Experimental results

formula	volume of the unit cell (measured)
InGeTe3 (R-3, hexagonal axes, 30 atoms per cell, single crystal, 293 K, single-crystal X-ray diffraction)	922.2 Å³, or 30.74 Å³ per atom
Cu2O (cuprite, Pn-3m, Z = 2, 299 K)	77.83 Å³, or 12.97 Å³ per atom